First-principles data

C16H32CoN2O16P4 (P-1) | r2SCAN+rVV10 | avg. spin mag. moment per Co (own + induced): 3 μ_B
Ca2BiTaO6 (Cmc2_1) | r2SCAN meta-GGA | band gap pressure coefficient: -15.4 meV/GPa | calculated derivative of the band gap with respect to ln V: 0.86 eV | calculated V(∂E_g^dir/∂V): 0.55 eV | bulk modulus: 55.5 GPa
NdYb3S6 (P2_1/m), at 300 K | r2SCAN+rVV10 (remark: metallic, and in good metals electrons carry most of the heat; the lattice part leaves out scattering by electrons, so may be too high) | κ_L along a: 3.2 W m-1 K-1 | b-direction phonon thermal conductivity k_ph: 4.8 W m-1 K-1 | phonon thermal conductivity parallel to c: 2.2 W m-1 K-1
antiperovskite Mn3InN | r2SCAN meta-GGA | imaginary part of the interband dielectric function at 0.5 eV: 47 | imaginary part of the interband dielectric function at 0.75 eV: 18 | imaginary part of the interband dielectric function at 1 eV: 15 | imaginary part of the interband dielectric function at 1.25 eV: 17 | imaginary part of the interband dielectric function at 1.5 eV: 16 | imaginary part of the interband dielectric function at 2 eV: 13
crystalline Zr3HfC4/HfSiO4, with 2 O/nm² at the interface | r2SCAN with HSE06 band edges (remark: a learned potential made the glass; doubtful) | hole injection barrier: 4.817 eV
RbPdVS4 (I4/mcm) | r2SCAN+rVV10 | energy above the ground-state hull: 0.0 meV per atom | cohesion energy: 4.20 eV/atom | D_calc: 3.17 g/cc
GdCuSi (P63/mmc), -3% biaxial strain in the (10-10) plane | GGA-PBEsol | average volume per atom: 18 A^3/atom
Ni4PtAl5 (P4/mmm) | r2SCAN meta-GGA | modulus of rigidity: 70.8 GPa | Young's modulus: 188 GPa | negative ratio of transverse to axial strain: 0.33 | D_calc: 7.64 g/cc | bulk modulus: 182 GPa | A_U: 2.6; vs expt.: Ni4PtAl5 (alloy, Pm-3m): Young's modulus 184 GPa (scanning acoustic microscopy and depth-sensing indentation)
InAl5As6 (C222) | PET-OMAD-S (machine-learned potential) | formation energy per atom: -0.4 eV/atom
TeSe2 (R-3m) | r2SCAN+rVV10 | valence-band hole effective mass within the ab plane: 0.76 m_0 | effective mass of holes in the c direction: 0.36 m_0
MnCoRuSb (F-43m) | r2SCAN meta-GGA | ω_p: 4.24 eV | square root of the mean-square Fermi velocity: 5.58 ×10⁵ m/s | product of electrical resistivity ρ and carrier mean free path λ: 16.9 ×10⁻¹⁶ Ω m² | transport spin polarisation: 97 %
Rh2Ir (Immm) | r2SCAN meta-GGA | EFG V_zz (Rh): -0.42 ×10²¹ V/m²
Ac3LuO4Se2 (Cm) | r2SCAN meta-GGA | harmonic mean of the directional hole effective masses: 1.134 m_0 | frequency of the highest optical mode at Γ in the computed cell: 465.8 cm^-1 | excess enthalpy over a mechanical mixture of P-3m1 Ac2O2Se and P-3m1 Lu2O2Se: 65.85 meV per atom
Cu2CdGeTe3Se (Cm) | r2SCAN with spin–orbit coupling (remark: The undoped crystal's own electrons and holes change the coefficient by 10 μV/K or more up to 10¹⁹ per cm³ at 300 K, up to 10²⁰ at 600 K and up to 10²⁰ at 900 K, and the second set's often at heavier doping and lower temperature too. Those values, of which some even have their sign reversed, hang on the gap, and on giving electrons and holes the same relaxation time. r2SCAN usually makes a gap too narrow. HSE06 gives these bands a gap of 0.52 eV) | ratio of electrical conductivity to relaxation time at 300 K without doping: 0.46 ×10¹⁸ per Ω m s | ratio of electrical conductivity to relaxation time at 600 K without doping: 1.7 ×10¹⁸ per Ω m s | ratio of electrical conductivity to relaxation time at 900 K without doping: 3.7 ×10¹⁸ per Ω m s
CsTlO2 (I-42d) | r2SCAN meta-GGA | average volume per atom: 22 A^3/atom
Ti4CoBi2 (I4/mcm) | r2SCAN meta-GGA | bulk modulus: 87 GPa
Y2TiRh3 (P4/mmm) | GGA-PBEsol (remark: without LO-TO splitting) | top zone-centre optical mode: 253 cm^-1
Cu3Au12In (P4/mmm) | r2SCAN meta-GGA | avg. Bader vol. (Cu): 11.5 Å³ | avg. Bader vol. (Au): 18.1 Å³ | avg. Bader vol. (In): 15.1 Å³
monoclinic lanthanum tantalate (P2_1/c), tungsten-on-tantalum substitution | HSE06 hybrid DFT | donor level (+1/0) above E_v: 3.74 eV | donor ionization energy (+1/0): 1.29 eV | acceptor ionization energy (0/−1): 4.06 eV | acceptor level (0/−1) below E_c: 0.96 eV | double acceptor level (−1/−2) above E_v: 4.76 eV | double acceptor level (−1/−2) below E_c: 0.27 eV
C15H20BrNO3 (P2_1) | r2SCAN+rVV10 | 2p orbital population per N atom (occupied states): 3.1 | DOS-weighted average of E − E_VBM over occupied N 2p states: -4.26 eV | 4p orbital population per Br atom (occupied states): 5.0 | DOS-weighted average of E − E_VBM over occupied Br 4p states: -2.48 eV
CuRe2O8·4H2O (P-1) | r2SCAN+rVV10 | energy above the ground-state hull: 0.0 meV per atom | cohesion energy: 4.49 eV/atom | D_calc: 4.24 g/cc | formation enthalpy with spin-orbit coupling: -1.308 eV/atom; vs expt.: Cu(ReO4)2(H2O)4 (phase not stated): density 3.73 g/cm³
ZnAl2Te2Se2 (P1) | r2SCAN meta-GGA | NLO coefficient d_powder: 22.7 pm/V | maximum SHG coefficient d for parallel pump and harmonic polarizations: 35.6 pm/V | Miller's ratio: 0.130 pm/V
V2CuAl2Ga (I4/mmm) | PET-OMat-S (machine-learned potential) | bulk modulus: 128 GPa
NaC6H3O4N2·2H2O (P-1) | r2SCAN meta-GGA | D_calc: 1.69 g/cc | signed distance to the hull of all other phases (positive above): 164 meV per atom | cohesion energy: 4.80 eV/atom